{"compound": "CaEuU2O8", "space_group": "R-3m", "method": "r²SCAN", "energy above hull [meV/atom]": 8, "cohesive energy [eV/atom]": 6.67, "states at Fermi level [per eV per atom]": 0.57, "unenhanced Sommerfeld coefficient [mJ/(mol K²)]": 16.1, "density [g/cm³]": 8.48, "formation energy with spin-orbit coupling [eV/atom]": -3.551}
{"compound": "amorphous Sn42Ga38Zn20 oxide", "method": "r2SCAN+rVV10", "remark": "a learned potential made the glass", "vibrational entropy at 300 K [k_B per atom]": 2.39, "zero-point energy [meV/atom]": 68.1}
{"compound": "YCu4Ge2", "space_group": "P42/mnm", "method": "r²SCAN", "energy above hull [meV/atom]": 42, "cohesive energy [eV/atom]": 4.27, "states at Fermi level [per eV per atom]": 0.39, "unenhanced Sommerfeld coefficient [mJ/(mol K²)]": 6.44, "density [g/cm³]": 7.68}
{"compound": "Au5SiSb", "space_group": "P4/mmm", "method": "r²SCAN", "energy above hull [meV/atom]": 83, "cohesive energy [eV/atom]": 3.42, "states at Fermi level [per eV per atom]": 0.24, "unenhanced Sommerfeld coefficient [mJ/(mol K²)]": 3.92, "density [g/cm³]": 14.31, "formation energy with spin-orbit coupling [eV/atom]": 0.061}
{"compound": "Ti3RuCoCu", "space_group": "I4/mmm", "system": "+1.5% biaxial strain in the (001) plane", "method": "PBEsol+DMFT", "electronic heat capacity coefficient γ [mJ/(mol K²)]": 22.998}
{"compound": "Ba4In6O13", "space_group": "Iba2", "method": "r²SCAN", "vibrational entropy (50 K) [J/(mol K)]": 60, "vibrational entropy (100 K) [J/(mol K)]": 193, "vibrational entropy (200 K) [J/(mol K)]": 435, "vibrational entropy (298 K) [J/(mol K)]": 616, "vibrational entropy (600 K) [J/(mol K)]": 980, "vibrational entropy (1000 K) [J/(mol K)]": 1265}
{"compound": "RbOs3O9", "space_group": "P6/mmm", "method": "r²SCAN", "energy above hull [meV/atom]": 0.0, "cohesive energy [eV/atom]": 5.17, "states at Fermi level [per eV per atom]": 0.37, "unenhanced Sommerfeld coefficient [mJ/(mol K²)]": 11.2, "density [g/cm³]": 7.75, "formation energy with spin-orbit coupling [eV/atom]": -1.281}
{"compound": "PtNi2Cu3", "space_group": "P-6m2", "method": "PBEsol+DMFT", "electronic heat capacity coefficient γ [mJ/(mol K²)]": 20.382}
{"compound": "FeCoRh4Ga2", "space_group": "P4/mmm", "method": "r²SCAN", "energy above hull [meV/atom]": 0.0, "cohesive energy [eV/atom]": 5.10, "states at Fermi level [per eV per atom]": 0.18, "unenhanced Sommerfeld coefficient [mJ/(mol K²)]": 3.28, "density [g/cm³]": 10.44}
{"compound": "Ti3B2", "space_group": "P4/mbm", "method": "r²SCAN", "energy above hull [meV/atom]": 77, "cohesive energy [eV/atom]": 5.92, "states at Fermi level [per eV per atom]": 0.52, "unenhanced Sommerfeld coefficient [mJ/(mol K²)]": 6.15, "density [g/cm³]": 4.64}
{"compound": "La2Rh6P", "space_group": "Fm-3m", "method": "r²SCAN", "energy above hull [meV/atom]": 0.0, "cohesive energy [eV/atom]": 5.67, "states at Fermi level [per eV per atom]": 0.92, "unenhanced Sommerfeld coefficient [mJ/(mol K²)]": 19.44, "density [g/cm³]": 9.91}
{"compound": "TaW3", "space_group": "R-3m", "method": "r²SCAN", "energy above hull [meV/atom]": 21, "cohesive energy [eV/atom]": 8.04, "states at Fermi level [per eV per atom]": 0.32, "unenhanced Sommerfeld coefficient [mJ/(mol K²)]": 2.96, "density [g/cm³]": 18.65, "formation energy with spin-orbit coupling [eV/atom]": -0.077}
{"compound": "Mg3Au", "space_group": "P63/mmc", "method": "r²SCAN", "energy above hull [meV/atom]": 19, "cohesive energy [eV/atom]": 2.55, "states at Fermi level [per eV per atom]": 0.27, "unenhanced Sommerfeld coefficient [mJ/(mol K²)]": 2.60, "density [g/cm³]": 5.60, "formation energy with spin-orbit coupling [eV/atom]": -0.437}
{"compound": "Ba2MgIn4Al3", "space_group": "P-4m2", "method": "r²SCAN", "energy above hull [meV/atom]": 17, "cohesive energy [eV/atom]": 3.02, "states at Fermi level [per eV per atom]": 0.25, "unenhanced Sommerfeld coefficient [mJ/(mol K²)]": 5.8, "density [g/cm³]": 5.13}
{"compound": "CsMnCl3", "space_group": "R-3m", "method": "r2SCAN+U+rVV10", "vibrational entropy (50 K) [J/(mol K)]": 34.0, "vibrational entropy (100 K) [J/(mol K)]": 85.0, "vibrational entropy (200 K) [J/(mol K)]": 157.0, "vibrational entropy (298 K) [J/(mol K)]": 204.0, "vibrational entropy (600 K) [J/(mol K)]": 289.0, "vibrational entropy (1000 K) [J/(mol K)]": 352.5}
{"compound": "Y3Ag3TeS8", "space_group": "R-3m", "method": "r²SCAN", "isochoric heat capacity (50 K) [J/(mol K)]": 138, "isochoric heat capacity (100 K) [J/(mol K)]": 244, "isochoric heat capacity (200 K) [J/(mol K)]": 328, "isochoric heat capacity (298 K) [J/(mol K)]": 352, "isochoric heat capacity (600 K) [J/(mol K)]": 369, "isochoric heat capacity (1000 K) [J/(mol K)]": 372}
{"compound": "In3Ag2Co2Sb3", "space_group": "P3m1", "system": "at 8 GPa", "method": "PBEsol+DMFT", "electronic heat capacity coefficient γ [mJ/(mol K²)]": 14.01}
{"compound": "ScPd6Al5", "space_group": "Cmmm", "method": "r²SCAN", "energy above hull [meV/atom]": 33, "cohesive energy [eV/atom]": 4.79, "states at Fermi level [per eV per atom]": 0.34, "unenhanced Sommerfeld coefficient [mJ/(mol K²)]": 9.7, "density [g/cm³]": 7.65}
{"compound": "elpasolite Cs2NaYCl6", "method": "r2SCAN+rVV10", "vibrational entropy (50 K) [J/(mol K)]": 90, "vibrational entropy (100 K) [J/(mol K)]": 198, "vibrational entropy (200 K) [J/(mol K)]": 343, "vibrational entropy (298 K) [J/(mol K)]": 437, "vibrational entropy (600 K) [J/(mol K)]": 607, "vibrational entropy (1000 K) [J/(mol K)]": 734}
{"compound": "BaZn3Sb3", "space_group": "R-3", "method": "r2SCAN+rVV10", "energy above hull [meV/atom]": 108, "cohesive energy [eV/atom]": 2.62, "states at Fermi level [per eV per atom]": 0.33, "unenhanced Sommerfeld coefficient [mJ/(mol K²)]": 5.39, "density [g/cm³]": 5.68, "formation energy with spin-orbit coupling [eV/atom]": -0.389}
{"compound": "NiIr5", "space_group": "Cm", "method": "r²SCAN", "energy above hull [meV/atom]": 78, "cohesive energy [eV/atom]": 6.64, "states at Fermi level [per eV per atom]": 1.13, "unenhanced Sommerfeld coefficient [mJ/(mol K²)]": 16.02, "density [g/cm³]": 20.51, "formation energy with spin-orbit coupling [eV/atom]": 0.065}
{"compound": "Na3LiMg4Al2P6O24", "space_group": "Cc", "system": "element: Mg", "method": "a learned potential, harmonic, on a structure that the potential relaxed and DFT didn't", "ratio of the lowest phonon gap's upper edge to its lower (1 if there is no gap) by a learned potential": 1.01, "zero-point energy by a learned potential [meV per atom]": 93.3, "vibrational entropy at 298 K by a learned potential [J/(mol K)]": 556, "mean frequency of Mg's vibrations by a learned potential [cm⁻¹]": 290, "root-mean-square displacement of Mg along one axis at 298 K by a learned potential [Å]": 0.117}
{"compound": "rock salt CaO", "method": "GGA-PBEsol", "mean linear thermal expansion coefficient at 300 K [10⁻⁶/K]": 11.84, "mean Grüneisen parameter at 300 K": 1.602, "heat capacity at constant pressure at 300 K [J/(mol K)]": 42.88, "entropy at 298.15 K [J/(mol K)]": 40.10, "experiment": "linear thermal expansion coefficient 13.8 10⁻⁶/K (273 to 1973 K), Grüneisen parameter 1.27, heat capacity 42 J/(mol K) (298.15 K, evaluated compilation), standard entropy 38.1 J/(mol K) (lime, 298.15 K)"}
{"compound": "Rb2MoBr5I", "space_group": "I4mm", "method": "PBEsol+DMFT", "electronic heat capacity coefficient γ [mJ/(mol K²)]": 123.12}